Simulation summary

hexagonal Gd2ScB6 [#191]
functional: DFT (PBE)
calculated band gap: 0.0 eV

tetragonal sodium bismuth disulfide (NaBiS2) [#141], uniaxial strain ε = -1.2% along [100]
functional: GLLB-SC
calculated band gap: 1.4 eV
lab value: NaBiS2 (alloy, Fm-3m): band gap = 1.4 eV (nanostructure, optical absorption)

orthorhombic Cu4TiTe4 [#38]
functional: hybrid DFT (HSE06)
calculated band gap: 0.0 eV

orthorhombic BeWN2 [#58]
functional: r²SCANh
calculated band gap: 1.9 eV

SrHf2Se4 [Cmcm]
functional: hybrid DFT (HSE06)
calculated band gap: 0.0 eV

BiInTeSe2 [P63mc]
functional: HSE06+D3
calculated band gap: 0.7 eV

orthorhombic Mg2Ga2Se5 [#44]
functional: hybrid DFT (HSE06)
calculated band gap: 1.6 eV

HgIn2S4 [Pmm2]
functional: hybrid DFT (HSE06)
calculated band gap: 1.4 eV
lab value: HgIn2S4 (spinel, Fd-3m): band gap = 2.0 eV (300 K, direct, optical)

wurtzite aluminium nitride, +2% biaxial strain in (0001), no Poisson relaxation
functional: HSE06@PBE
calculated band gap: 5.0 eV
lab value: unstrained AlN (wurtzite, P63mc): band gap = 6.02 eV (298 K)

Li2S [Pnma]
functional: hybrid DFT (HSE06)
calculated band gap: 4.9 eV

tetragonal ZrSiO [#129]
functional: DFT (r2SCAN)
calculated band gap: 0.0 eV

(110) tetragonal Na2BrF surface [#123], 11.2-Å-thick slab
functional: HSE06@PBE
calculated band gap: 6.1 eV